First-principles data

[r2SCAN+rVV10 shifted to the HSE06 gap] C10H8Cl2N2S2Si [P-1, #2]: long-wavelength index of refraction = 1.89, ion-clamped dielectric constant = 3.59, n(589 nm) = 1.96, optical birefringence (λ → ∞) = 0.123, birefringence Δn at 589 nm = 0.155, Abbe coefficient = 17
[r2SCAN+SOC] Y3BiO3 [C2/m] (remark: The undoped crystal's own electrons and holes change the coefficient by 10 μV/K or more up to 10¹⁹ per cm³ at 600 K and up to 10¹⁹ at 900 K, and the second set's often at heavier doping and lower temperature too. Those values hang on the gap, and on giving electrons and holes the same relaxation time. r2SCAN usually makes a gap too narrow. HSE06 gives these bands a gap of 0.70 eV): intrinsic thermopower along the most conductive direction at 300 K = 790 μV/K, intrinsic thermopower along the most conductive direction at 600 K = 450 μV/K, intrinsic thermopower along the most conductive direction at 900 K = 334 μV/K, Seebeck coefficient S of the undoped material at 300 K along the axis of second-highest conductivity = -625 μV/K, Seebeck coefficient S of the undoped material at 600 K along the axis of second-highest conductivity = -358 μV/K, Seebeck coefficient S of the undoped material at 900 K along the axis of second-highest conductivity = -281 μV/K
[DFT (PBEsol)] langasite-type Ca3Ga3Si2TaO14: ΔHf = -2.75 eV/atom
[hybrid DFT (HSE06)] Ba2InO3F [P4/nmm, #129], (001) biaxial strain, ε = -1%: computed band gap = 3.65 eV; vs measured: unstrained Ba2InO3F (P4/nmm): band gap = 4.28 eV (powder, diffuse reflectance)
[r2SCAN+rVV10] Ba3LaScS6 [R-3c, #167]: mean Bader charge on barium atoms = 1.49 e, mean Bader charge on lanthanum atoms = 1.86 e, mean Bader charge on scandium atoms = 1.86 e, mean Bader charge on sulfur atoms = -1.36 e
[BEEF-vdW] BaV3O8 [C2/m, #12]: ΔHf = -2.63 eV/atom
[DFT (r2SCAN)] Y4SnC2Bi [P-6m2]: resistivity–mean free path product along the worst axis = 250 ×10⁻¹⁶ Ω m²
[DFT (r2SCAN)] Sr2MgIr2 [Immm, #71]: net spin moment = 0.13 Bohr magnetons per atom
[MACE-MPA-0+D3(BJ) (machine-learned potential)] Ba3In2As2P2 [C2, #5]: average volume per atom = 30.5 A^3/atom
[r2SCAN+rVV10 with HSE06 band edges] NaBr·2H2O [P21/c], Gd on Na's site (remark: further charges may be stable): non-4f unpaired-electron count for net charge +2 = 0.00, non-4f unpaired-electron count for net charge +1 = 1, non-4f unpaired-electron count for net charge 0 = 0.00
[HSE06+SOC] InGeSe [R-3m, #166]: Seebeck coefficient at zero doping and T = 600 K = -287 μV/K, Seebeck coefficient at zero doping and T = 900 K = -201 μV/K
[DFT (r2SCAN)] GdAlO3 [Imma, #74]: net spin moment = 0.00 Bohr magnetons per atom